Lattice constant a: theory against experiment

PdHgF6 (R-3): calculated: r²SCAN 5.1 Å | measured: 5 Å (powder)
tetragonal Lu2Ge2O7: calculated: r²SCAN 6.725 Å | measured: 6.72 Å; 6.728 Å
Th2Fe17 (R-3m): calculated: PBEsol 8.276 Å | measured: 8.565 Å (rhombohedral)
C15 HfW2 (Fd-3m): calculated: PBEsol 7.542 Å; PBE 7.618 Å; r²SCAN 7.587 Å | measured: 7.582 Å (diffraction); 7.599 Å (diffraction); 7.594 Å (MgCu2 type); 7.556 Å (MgCu2 type)
AgLi3 (Fm-3m): calculated: PBEsol 6.371 Å; PBE 6.446 Å; LDA 6.233 Å | measured: 6.515 Å (X-ray powder diffraction)
YbAu2 (I4/mmm): calculated: r²SCAN 3.713 Å | measured: 3.627 Å (CaC2 type); 3.633 Å (diffraction); 3.63 Å (diffraction)
PtMg (P213): calculated: PBEsol 5.028 Å; PBE 5.089 Å; r²SCAN 5.039 Å | measured: 4.863 Å (FeSi type (B20)); 4.86 Å (B20)
B2 ZrIr: calculated: PBE 3.305 Å; r²SCAN 3.293 Å; LDA 3.246 Å; PBE0 3.289 Å; PBEsol 3.268 Å | measured: 3.318 Å (diffraction)
VMnAs (P4/nmm): calculated: r²SCAN 3.697 Å; PBEsol 3.565 Å | measured: 3.722 Å (diffraction)
LaRh6Si4 (P-6m2): calculated: r²SCAN 7.007 Å | measured: 7.006 Å (single crystal, single-crystal X-ray diffraction)
Chevrel-phase NdMo6S8: calculated: PBEsol 8.99 Å | measured: 9.1 Å (rhombohedral, hexagonal axes)
rock-salt SrS (Fm-3m): calculated: LDA 5.904 Å; HSE06 6.033 Å; PBE0 6.034 Å; PBE 6.062 Å; r²SCAN 6.047 Å | measured: 6.02 Å (298 K); 6.02 Å (cubic); 6.019 Å; 6.024 Å (rock-salt (B1))
scheelite-type UGeO4: calculated: PBEsol 5.088 Å | measured: 5.08 Å (scheelite); 5.084 Å (scheelite)
Mg2In (P-62m): calculated: PBEsol 8.263 Å; r²SCAN 8.158 Å | measured: 8.27 Å (Fe2P type)
YbIrIn5 (P4/mmm): calculated: r²SCAN 4.644 Å | measured: 4.62 Å (diffraction)
tetragonal MnN: calculated: r²SCAN 2.976 Å | measured: 2.994 Å (synchrotron powder X-ray diffraction)